Simulation summary

r²SCAN gives orthorhombic CuPd4Sb (Cmmm) a density of 11.03 g cm⁻³, a formation energy ΔEcp relative to the most competing phases of 30 meV atom⁻¹, an E_coh per atom of 4.10 eV per atom and a DOS(EF) of 0.41 per eV per atom.
HSE06+D3 gives tetragonal thallium indium ditelluride a calculated smallest direct band-gap energy Eg,dir of 0.87 eV.
r²SCAN+rVV10 gives orthorhombic BrF3 (bromine trifluoride) (Cmc2_1) a V/N of 14.9 Å³/atom. In experiments on BrF3 (Cmc21), the volume is 16.07 Å³/atom (diffraction).
r²SCAN+rVV10 predicts that monoclinic Cr2Se6Ta (C2/m) has a Fermi-level density of states of 0.33 per eV per atom.
r²SCAN predicts that monoclinic Ca4NPt (C2/c) has an elastic constant C11 of 88.3 GPa, an elastic constant C12 of 25.2 GPa, an elastic constant C13 of 44.4 GPa, an elastic constant C22 of 76.3 GPa, an elastic constant C23 of 27.1 GPa and an elastic constant C33 of 84.5 GPa.
r²SCAN predicts that tetragonal CrSiZr (P4/nmm) has a principal component of the electric field gradient at the zirconium site of -1.41 ×10²¹ V/m², an asymmetry parameter of the electric field gradient at Zr of 0.00, a modulus of the zirconium nuclear quadrupole coupling e²Qq/h of 6.02 MHz, a highest nuclear quadrupole resonance frequency of zirconium of 1.80 MHz, a principal component of the electric field gradient at the chromium site of 0.47 ×10²¹ V/m² and an asymmetry parameter of the electric field gradient at Cr of 0.00.
r²SCAN+rVV10 predicts that rhombohedral GeSe (germanium monoselenide) (R-3m) (at 300 K) has a v_median of heat carriers along the axis of largest κ of 1.7 km/s and a κ-weighted median phonon lifetime for transport along the most conductive direction of 14 ps.
r²SCAN predicts that tetragonal Mg2Sc3 (P4/mmm) has a hyperbolic bandwidth of 0.00 eV and a mean imaginary part of the interband dielectric function from 800 to 2500 nm of 27.
r²SCAN gives trigonal BaZnOS (barium zinc oxysulfide) (P3m1) a hydrostatic pressure coefficient of the energy gap of 35.9 meV/GPa, a calculated slope of Eg versus the natural logarithm of volume of -2.25 eV, a calculated direct-gap volume deformation potential aV of -3.87 eV and a bulk modulus of elasticity of 62.8 GPa.
GGA-PBEsol predicts that rhombohedral ordered Na0.5K0.5F (R-3m) has a calculated Eg^dir of 6.077 eV.
r²SCAN+rVV10 shifted to the HSE06 gap gives K3AtBr2 (P-3m1) a zero-frequency electronic refractive index of 1.70, a high-frequency dielectric constant of 2.89, a real refractive index (589 nm) of 1.74, a zero-frequency electronic birefringence Δn(0) of 0.002, a Δn at 589 nm of 0.001 and a νd of 27.
r²SCAN+D3(BJ) predicts that monoclinic ordered Al0.5Ga0.5Se (Cm) (remark: doubtful) has an electron effective mass of 0.32 m0.